First-principles data

- Sb2Te3, sheet, +1.5% biaxial strain in its plane: HSEsol calculated Eg 0.8 eV
- cubic Laves phase Rh₂Y: DFT (PBEsol) a 7.444 Å, ρ_calc 9.493 g/cm^3, mean nearest-neighbor separation 2.783 Å; vs measured: a = 7.459 Å (C15 Cu2Mg type)
- ZnHgS₂ [P3m1, no. 156]: DFT (PBE) modulus of rigidity (Hill average) 21.52 GPa, Young's modulus (Voigt–Reuss–Hill average) 57.40 GPa, elastic tensor component C11 81.71 GPa, elastic tensor component C12 42.96 GPa
- Li4Hg [I4/m]: DFT (r2SCAN) ρ_calc 4.29 g/cm^3, decomposition energy (negative if stable) -6 meV/atom, cohesive energy Ec 1.59 eV atom⁻¹, total density of states (TDOS) at EF 0.37 per eV per atom
- SrBaS₄ [C2, no. 5], gap: HSE06, wavelength: 589, thickness: 500: r2SCAN+rVV10 with independent particles and HSE06's gap IPA optical dielectric constant 4.84
- LuNiAl [P-62m]: DFT (r2SCAN) shear modulus 40.3 GPa, tensile modulus 108 GPa
- InCuAgIr [Pmmm, no. 47]: DFT (r2SCAN) a 3.833 Å, unit-cell parameter b 3.935 Å, c-axis lattice parameter 4.163 Å, ρ_calc 12.65 g/cm^3, mean nearest-neighbor separation 2.747 Å, shortest Ir–X distance (X in the first shell) 2.747 Å
- CaSnS2 [P4/mmm]: r2SCAN+rVV10 cell volume per atom 24 Å³/atom
- AlBN₂ [P4̄m2, no. 115], +3% biaxial strain parallel to (001): PET-MAD-S 1.6 (machine-learned potential) cell volume per atom 8 Å³/atom
- MoNi [Pm3̄m, no. 221]: EAM (force field) cell volume per atom 14 Å³/atom
- YNaI₃ [P6̄c2, no. 188]: r2SCAN+rVV10, from the optical spectrum intraband plasma energy ħω_p 2.19 eV
- CdZnS2 [P-4m2], -1.2% biaxial strain in the (001) plane: SCAN cell volume per atom 22 Å³/atom
- CuCsF₄ [P4/mmm, no. 123]: DFT (r2SCAN) largest local moment 1.06 μB, μ_0M_s 0.00 T, energy by which FM order is favored over the best competing order -270 meV per magnetic atom
- HfTaReOs [Pnma]: DFT (PBE) E_f -0.5 eV atom⁻¹
- Sn₂Li₅ [R3̄m, no. 166]: r2SCAN+rVV10 cell volume per atom 18 Å³/atom; vs measured: volume = 18.37 Å³/atom (diffraction)
- Pd [Fm-3m]: DFT-LDA cell volume per atom 14 Å³/atom; vs measured: volume = 14.71 Å³/atom (diffraction)
- ScLaN₂ [R3̄m, no. 166]: r2SCAN+rVV10 calculated Eg 0.3 eV
- G-phase Ni₁₆Mg₆Si₇: a learned potential, at 300 K with vibrations, on a structure that the potential relaxed and DFT didn't volume at 300 K from a machine-learned potential including vibrational effects 12.38 Å³/atom
- Rb2NaTlF6 [Fm-3m]: r2SCAN+rVV10 ρ_calc 5.12 g/cm^3, cohesive energy Ec 3.76 eV atom⁻¹
- Zr₂CSb [P6₃/mmc, no. 194]: DFT (PBEsol) magnetic moment 0.0 μB/atom
- Hf₂CP [R3̄m, no. 166]: optB88-vdW E_f -1.2 eV atom⁻¹
- Zn₃Mg₂O₅ [R3m, no. 160]: PBEsol+D3 elastic tensor component C13 95.31 GPa, elastic tensor component C33 218.9 GPa, elastic tensor component C44 31.08 GPa
- RuK₂Rb₂O₄ [C2/m, no. 12]: DFT (r2SCAN) E_f -1.4 eV atom⁻¹
- Bi₂PbO₄ [I4/mmm, no. 139]: hybrid DFT (HSE06) calculated Eg^dir 0.86 eV